{"formula": "GaN–a-Zr₀.₉Hf₀.₁O₂ interface", "xc": "r²SCAN with hybrid band edges", "remark": "a learned potential made the glass", "valence band step from the insulator to the semiconductor [eV]": 1.056}
{"formula": "InGa2AlP4", "sg": "P3m1", "case": "(11-20) surface, 7.8 Å film", "xc": "PBEsol", "calculated minimum direct band gap [eV]": 1.822}
{"formula": "Sc₃SbIn₂F₁₄", "sg": "Imm2", "case": "under 20 GPa", "xc": "HSE06+BSE", "electron–hole binding energy of the lowest direct excitonic state [eV]": 0.883, "lowest dipole-allowed exciton energy [eV]": 3.654, "refractive index at 589 nm including excitonic effects": 2.004}
{"formula": "In₄AsN₃", "sg": "Pm-3m", "xc": "r2SCAN", "V/N [Å³/atom]": 15.4}
{"formula": "CdIn₂SiAs₄", "sg": "I-42m", "xc": "HSE06 + SOC", "undoped conductivity σ divided by scattering time τ at 600 K [×10¹⁸ per Ω m s]": 0.00035, "undoped conductivity σ divided by scattering time τ at 900 K [×10¹⁸ per Ω m s]": 0.015}
{"formula": "pyrargyrite silver orthothioantimonite", "case": "mobile holes (h⁺)", "xc": "HSE06 + SOC", "Seebeck coefficient (1e+18 cm⁻³ doping, 300 K) [μV K⁻¹]": 408, "Seebeck coefficient (1e+19 cm⁻³ doping, 300 K) [μV K⁻¹]": 216, "Seebeck coefficient (1e+20 cm⁻³ doping, 300 K) [μV K⁻¹]": 71}
{"formula": "BiO2", "sg": "C2/c", "xc": "HSE06+D3", "V/N [Å³/atom]": 13.6, "experimental value": "volume = 13.98 Å³/atom (diffraction)"}
{"formula": "orthorhombic lanthanum scandium oxide", "case": "under uniaxial strain of +2.4% in the [010] direction, other dimensions fixed", "xc": "r²SCAN+D3(BJ)-ATM", "lowest zone-centre optic mode frequency (negative when imaginary) [cm^-1]": 90.53, "mean high-frequency relative permittivity": 4.617, "n_∞ (orientational average)": 2.149, "experimental value": "LaScO3 (Pnma): refractive index = 2.15 (film, ellipsometry at 400 nm)"}